DFT results

1. SrRb₂Cl₆ (C2/m): r²SCAN+rVV10 E_hull 66 meV atom⁻¹, E_coh 3.28 eV atom⁻¹, mass per unit volume 2.79 g/cm3
2. indium(I) bromide (Cmcm): r²SCAN+rVV10 Vzz(In) -5.10 ×10²¹ V/m², asymmetry parameter η of the In EFG tensor 0.66, absolute value of eQV_zz/h at the indium nucleus 95.2 MHz, highest In NQR frequency 15.3 MHz, Vzz(Br) 0.77 ×10²¹ V/m², asymmetry parameter η of the Br EFG tensor 0.25 [experimental value: field gradient asymmetry 0.58 (for In, give or take 0.08, at room temperature, by solid-state NMR, on a powder), quadrupole coupling 67 MHz (for In, for ¹¹⁵In, at room temperature, by solid-state NMR, on a powder)]
3. Mn3FeS4 (P-43m): r2SCAN first-order pressure coefficient of the electronic gap -21.6 meV/GPa, calculated band gap volume deformation potential 0.62 eV, calculated hydrostatic deformation potential of the lowest direct gap (dE/d ln V) 0.12 eV, log-log slope of magnetic moment versus volume 0.27, incompressibility K 28.5 GPa
4. RuMo₂ (P3̄m1): r²SCAN-L cell volume per atom 15.3 A^3/atom
5. Ga₂Si₂O₇ (P2₁/c), gallium vacancy: r²SCAN with HSE06 band edges (2+/+) double donor level above the valence band 1.07 eV, (2+/+) double donor level below the conduction band 4.76 eV, (2-/3-) triple acceptor level above the valence band 3.27 eV, (2-/3-) triple acceptor level below the conduction band 2.56 eV
6. Y₄CaSb₅ (Immm): r²SCAN+rVV10 average Bader charge of Ca 1.40 e, average Bader charge of Y 1.74 e, average Bader charge of Sb -1.67 e
7. SrRuOsO6 (P312), at 300 K: r2SCAN frequency at which the normalised accumulated lattice thermal conductivity reaches 50% 63 cm-1, frequency at which the normalised accumulated lattice thermal conductivity reaches 90% 147 cm-1
8. chalcopyrite ZnSnN2 (I-42d), at 5 GPa: GW (G0W0 from r²SCAN) calculated band-gap energy 1.07 eV
9. RuY₆Cl₁₀ (P1̄): r²SCAN+rVV10 electron density-of-states effective mass 7.0 m_e, electron effective density of states (Nc) at 300 K 4.7e+20 cm⁻³, ΔE to next CB (same spin) 0.01 eV, mh* 11 m_e, mh* (DOS) 6.3 m_e, effective density of states for holes at T = 300 K 4e+20 cm⁻³
10. Sc2Ir3Al9 (Cmcm), elements: metals: r2SCAN lowest antisite pair formation energy 2.18 eV
11. Al₃AsTe₃ (Cm), temp. 600 K: r²SCAN+rVV10 lattice heat conductivity 3.5 W/(m·K), lattice thermal conductivity without isotope scattering 3.6 W/(m·K), lattice thermal conductivity of a polycrystal with 100 nm grains 2.7 W/(m·K), lattice contribution to the thermal diffusivity 2.5 mm²/s, constant-volume heat capacity 1.41 MJ/(m³ K), anharmonic linewidth/frequency (heat-capacity-weighted, %) 1.4
12. TiIr₃(110) [Pm3̄m] on a ScVO₄(101) [I4₁/amd] substrate: r²SCAN+rVV10 shortest interatomic distance across the interface 2.07 Å, interface dipole Δ 1.12 eV
13. 2H-molybdenum diselenide: r²SCAN+rVV10 cell volume per atom 20.9 A^3/atom
14. LaKTe₂ (R3̄m), substitutional fluorine impurity at the tellurium site, Δμ at the growth limit of lowest defect ΔHf: r²SCAN+rVV10 with HSE06 band edges E_f(q = +1, EF = E_VBM) -0.73 eV, E_f(q = 0, EF = E_VBM) 1.42 eV
15. MgHgSe2 (Cm), electrons: r²SCAN with spin–orbit coupling S (600 K, doping 1e+18 cm⁻³) -331 uV/K, S (600 K, doping 1e+19 cm⁻³) -153 uV/K, S (600 K, doping 1e+20 cm⁻³) -50 uV/K
16. Ga₇Zn₅Sr (Imm2): r2SCAN spectral position of the reflectivity minimum 500 nm, minimum reflectance of the dip 79 %
17. V₅S₄ (I4/m): r2SCAN Vzz(S) -1.61 ×10²¹ V/m², asymmetry parameter η of the S EFG tensor 0.66, absolute value of eQV_zz/h at the sulfur nucleus 2.71 MHz, highest S NQR frequency 1.45 MHz
18. α-VO(SO4) (P4/n): r²SCAN+U+rVV10 ΔEf -1.90 eV atom⁻¹ [experimental value: VO(SO4) (phase not stated): formation enthalpy -312.5 kcal/mol (298 K)]
19. Sn₂Au₈Mg (Immm): r2SCAN absorption cross section per particle volume (C_abs/V) for a small sphere immersed in water, 400 to 700 nm 18 μm²/μm³, absorption cross section per particle volume (C_abs/V) for a small sphere immersed in water, 700 to 1350 nm 2.3 μm²/μm³
20. FeVAs₂ (Pmc2₁), moments aligned ↑↑↓↓: HSE06 calculated band-gap energy 0.00 eV
21. RuMoHf₂ (P4/mmm): vdW-DF2 frequency of the lowest Γ-point optical mode (negative values denote imaginary frequencies) 94.81 cm-1
22. Al13P2 (R-3m): r2SCAN mass per unit volume 1.877 g/cm3, average nearest-neighbor distance ⟨dNN⟩ 2.429 Å, cell parameter a 8.246 Å, cell parameter along the c axis 18.60 Å, d_avg (Al site to first-shell neighbours) 2.634 Å
23. monoclinic zirconium dioxide, niobium–silicon defect pair (Nb_Zr–Si_Zr): HSE06 total magnetization for charge state q = +2 1 μ_B, total magnetization for charge state q = +1 0 μ_B, total magnetization for charge state q = 0 1 μ_B, total magnetization for charge state q = -1 2 μ_B, total magnetization for charge state q = -3 2 μ_B
24. In₃AsTe₃ (Cm): r²SCAN+rVV10 effective mass of electrons along the crystallographic b axis 0.057 m_e, electron effective mass at 2° from the c axis 0.094 m_e, electron mass in a direction 2° away from the perpendicular to the b–c plane 0.12 m_e